Computed values

Ti2I3Br3 [Pm, monoclinic] by r2SCAN+U+rVV10 → effective mass of electrons 7.50 m_0
diaspore (AlO(OH)) [Pnma, orthorhombic] by rVV10 → incompressibility 147 GPa [experimental value: bulk modulus = 145.3 GPa (ultrasonics by Haussühl)]
FePd4Cu3 [P4/mmm, tetragonal] by r²SCAN → Fe 3d electron count per atom (filled states) 6.3, normalized first moment of the occupied Fe 3d projected density of states about E_F -3.97 eV, Pd 4d electron count per atom (filled states) 9.4, normalized first moment of the occupied Pd 4d projected density of states about E_F -3.01 eV, Cu 3d electron count per atom (filled states) 9.8, normalized first moment of the occupied Cu 3d projected density of states about E_F -2.19 eV
D022 NbPd3 [I4/mmm, tetragonal], zinc on the palladium site (Zn_Pd) (site 2 of 2), substitution level 1/27 by r²SCAN → substitutional energy 0.4 eV
SrAg8Ga4 [C2/m, monoclinic], neutral missing silver atom (v_Ag) (10-fold site), supercell size: 26 atoms by r2SCAN+SOC → density of states within about 0.4 eV of the Fermi energy 0.308 states/eV per atom
CsAuHgTeSe [Pmma, orthorhombic], 2/2 SL by PET-OMat-S (machine-learned potential) → mean atomic volume 37 Å³ per atom
Sc2SnTe4 [Pnma] by r2SCAN+rVV10 → modulus of elasticity in shear 23 GPa, E 58 GPa
Ba3(AsO4)2 [R-3m, rhombohedral], missing arsenic atom (v_As) by r2SCAN with HSE06 band edges → no. of unpaired electrons for defect charge +2 1, no. of unpaired electrons for defect charge +1 0.00, no. of unpaired electrons for defect charge -1 0.00, no. of unpaired electrons for defect charge -3 0.00
4H-SiC [P63mc, hexagonal], interstitial iron (Fe_i), Δμ at the growth limit of lowest defect ΔH_f by r2SCAN with HSE06 band edges → energy of defect formation with the Fermi level at the gap centre 5.56 eV
IrCo2 (001) surface [C2/m, monoclinic], 17.5 Å thin film by PBEsol → vacuum work function 5.4 eV
PtVSe5 [Cmcm, orthorhombic] by r2SCAN+rVV10 → λ_dip (reflectance) 600 nm, reflectivity at the bottom of the spectral dip 44 %
Sr2Zn2As3 [C2/m, monoclinic], tin on the arsenic site (Sn_As), 4i site, fractional coordinates 0.43, 0, 0.38, growth regime where this defect forms most readily by r2SCAN with HSE06 band edges → energy of defect formation with the Fermi level at the gap centre 1.41 eV
In2MoO6 [P42/mnm], (100) surface by r2SCAN+rVV10 → surface energy σ 1.1 J m-2
ilmenite NaBiO3 [R-3, rhombohedral] by PBE → lattice parameter a 5.672 angstrom, lattice constant c 16.301 angstrom [experimental value: a = 5.567, c = 15.989 Å (ilmenite, powder neutron diffraction)]
Mo2N (101)/trigonal La2O3 (0001) interface by r2SCAN+rVV10 (remark: this method failed a lab check: work of separation) → work of separation (WoS) 1.75 J m-2
Cs3Zn2PaO6 [P-3m1] by r2SCAN+SOC → magnitude of the valence-band spin splitting 0.00 meV, linear-in-k valence-band spin-splitting parameter 0.00 eV Å, conduction-band spin splitting Δ_c 0.00 meV, conduction band spin splitting parameter α_c 0.00 eV Å
Nb2W2S7Te [P3m1] by r²SCAN (remark: doubtful: it includes the strain energy of another functional's geometry) → E_form -0.9 eV atom⁻¹
C7H7N3 [Pca21, orthorhombic] by r2SCAN+rVV10 shifted to the HSE06 gap → n_a(589 nm) 2.39, refractive index n along [010] at λ = 589 nm 1.80, RI at 589 nm (along c) 1.74
δ1-MoN by r²SCAN → lattice parameter a 2.862 angstrom, lattice constant c 2.841 angstrom, mass per unit volume 9.063 g/cm^3, mean nearest-neighbour (NN) spacing 2.179 angstrom, shortest N–neighbor distance in the first coordination shell 2.179 angstrom, maximum first-shell bond length around nitrogen 2.179 angstrom [experimental value: a = 2.86, c = 2.8 Å (Bh (WC type)); MoN (hexagonal): density = 9.18 g/cm³ (theoretical density)]
Pd5Cu2Te [I4/mmm, tetragonal] by HSE06 → theoretical electronic band gap E_g with SOC included 0.00 eV
In5P2AsSb2 [R3m, rhombohedral] by r²SCAN (remark: without LO-TO splitting) → ω_max(Γ) 312 cm-1
Ta2GeP [Pc] by r²SCAN → mean separation ⟨d⟩ between germanium and its 6 closest neighbors 2.594 angstrom, mean separation ⟨d⟩ between phosphorus and its 6 closest neighbors 2.573 angstrom
Ti3Mn3Ge2Si [P-62m, hexagonal] by r²SCAN → bulk resistivity times mean free path along the axis where the product is largest 58.6 ×10⁻¹⁶ Ω m², degree of spin polarization of the current 44 %
PtCoO2 (01-12)/monoclinic ZrO2 (11-1) interface by r2SCAN+rVV10 → closest atomic contact across the interface 1.86 angstrom, interface dipole Δ 0.25 eV